First-principles data

orthorhombic InCoAs (#31) / DFT-r2SCAN / bulk modulus 97 GPa
tetragonal InCdHgAgS4 (#82) / r2SCAN+rVV10 / bulk modulus 63 GPa
ZnMn3Nb2O9 (P3c1) / r2SCAN+U / bulk modulus 152 GPa
orthorhombic Al3PtNbTi (#38) / PET-OMat-S (machine-learned potential) / bulk modulus 140 GPa
Hf2Zn2C (R-3m) / DFT-r2SCAN / bulk modulus 110 GPa
cubic Ga4InMgSe8 (#216) / MACE-MPA-0 (machine-learned potential) / bulk modulus 58 GPa
ReO3-type scandium fluoride / PBE0 / bulk modulus 98 GPa [lab value: bulk modulus = 61 GPa (290 K, neutron powder diffraction)]
tetragonal FeCs2Cl4 (#139) / r2SCAN+U+rVV10 / bulk modulus 23 GPa
monoclinic AlGaInN2P (#5) / SevenNet-l3i5 (machine-learned potential) / bulk modulus 104 GPa
Sr5MgSeS5 (Cm) / DFT-PBEsol / bulk modulus 54 GPa
orthorhombic TaGaBa4O8 (#65) / MACE-MPA-0 (machine-learned potential) / bulk modulus 94 GPa
orthorhombic PtPd2Fe3 (#65) / DFT-r2SCAN / bulk modulus 192 GPa
CsLa2CuSe4 (Cmcm) / r2SCAN+rVV10 / bulk modulus 46 GPa
Ta5W4Mo (P4/mmm) / PET-OMAD-S (machine-learned potential) / bulk modulus 229 GPa
orthorhombic Hg3MgSe3Te (#25) / DFT-PBEsol / bulk modulus 47 GPa
rhombohedral yttrium dichloride (#160) / r2SCAN+rVV10 / bulk modulus 28 GPa
monoclinic gold monosulfide (#12) / r2SCAN+D3(BJ) / bulk modulus 32 GPa
rhombohedral IrFe3Sc2 (#166) / DFT-HSE06 (remark: doubtful) / bulk modulus 132 GPa
rhombohedral scandium bromide (#167) / DFT-r2SCAN / bulk modulus 24 GPa
La4FeGa3O12 (R-3c) / r2SCAN+U / bulk modulus 186 GPa
monoclinic Ti4B2N (#11) / DFT-r2SCAN / bulk modulus 191 GPa
Co2NiPt (P4/mmm) / DFT-r2SCAN / bulk modulus 224 GPa
LaPd2Sn2 (C2/m) / MACE-MPA-0 (machine-learned potential) / bulk modulus 79 GPa
hexagonal Ni2Ag3O6 (#193) / DFT-r2SCAN / bulk modulus 129 GPa